Simulation summary

| formula | space group | method | volume [Å³/atom] | measured |
|---|---|---|---|---|
| Dy3Mn3Ga2Si | P-62m | r2SCAN meta-GGA | 19.9 | volume 19.87 Å³/atom (diffraction) |
| monoclinic Bi2Sn3S6 | C2/m | r2SCAN+rVV10 | 25.4 | - |